Calculated properties

rock-salt NaCl, P = 8 GPa / PBE / volume 18.7 Å³ per atom [experimental value: NaCl (Fm-3m) at ambient pressure: volume 22.43 Å³/atom (diffraction)]